| formula | symmetry | system | theory | remark | result | experiment |
|---|---|---|---|---|---|---|
| ZnInAlO4 | No. 63 | V_O, 8g site at (0.24, 0.51, 0.25) | r²SCAN with HSE06 band edges | further charges may be stable | charge-state transition level (2+/0) referenced to the VBM 2.29 eV; charge-state transition level (2+/0) under the CBM 1.04 eV | - |
| bismuth oxyselenide (Bi2O2Se) | No. 139 | at 5 GPa | DD-r²SCANH | - | calculated bandgap 1.3 eV | - |
| La3ZnO6 | Cmc21 | Ga substituting for Zn, 1 in 4 | r2SCAN | - | electronic DOS in a window of about ±0.4 eV centered on the Fermi energy 0.782 states/eV per atom | - |
| Sc4Bi2PSe | No. 10 | - | r2SCAN | - | N(EF) including spin-orbit coupling 0.42 per eV per atom | - |
| YVMnSi2 | No. 119 | - | r2SCAN | - | d ln M/d ln V 1.65; bulk modulus 99.7 GPa | - |
| Ba23AgW7TcO48 | No. 107 | - | r²SCANh | - | atomic volume 17 A^3/atom | - |
| Cs2PaBr5Cl | No. 107 | - | r²SCAN+rVV10 | - | atomic volume 37 A^3/atom | - |
| MgTi(BO3)2 | No. 148 | - | r²SCAN+U | - | fully quasiharmonic direction-averaged coefficient of linear thermal expansion at 300 K (r²SCAN+U) 7.6 10⁻⁶/K; proportion of the positive part of the thermal expansion coefficient α at 300 K cancelled by phonons with Grüneisen parameter γ < 0, from r2SCAN with a Hubbard U correction 0.00 %; ratio of lattice thermal conductivity to linear thermal expansion coefficient at 300 K (r2SCAN+U) 1.86 MW/m | - |
| La2PdGe3 | No. 44 | - | r2SCAN | - | volume-normalized absorption cross section of a small nanosphere in water (400–700 nm) 14 μm²/μm³; volume-normalized absorption cross section of a small nanosphere in water (700–1350 nm) 6.1 μm²/μm³ | - |
| KCuCl2F | No. 140 | - | r²SCAN + spin-orbit coupling | - | local orbital moment on Cu for spin quantisation along the c axis 0.022 Bohr magnetons; orbital moment of Cu for a-axis magnetisation 0.056 Bohr magnetons | - |
| trigonal selenium | - | - | rev-vdW-DF2 | - | atomic volume 26 A^3/atom | volume 27.26 Å³/atom (diffraction) |
| LaYCu2O4 | P-3m1 | - | SevenNet-0 (machine-learned potential) | - | single-crystal elastic constant C44 10.76 GPa; Voigt-Reuss-Hill Poisson ratio ν_VRH 0.391 | - |
| (1 1 0)-oriented alpha-gallium surface | - | top layer Ga, then Ga | r2SCAN | - | half the trace of the surface stress tensor (tensile positive) 0.6 N/m | - |
| VCoSb | F-43m | spins up-up-down-down | rVV10 | - | calculated bandgap 0.0 eV | - |
| FePS | No. 14 | F_S, at the defect's most favorable μ limit | r²SCAN with HSE06 band edges | - | formation energy (EF = Eg/2) 2.36 eV | - |
| Ag5Au2Te4 | No. 12 | - | r²SCAN+rVV10 | - | Fermi-level density of states 0.27 per eV per atom | - |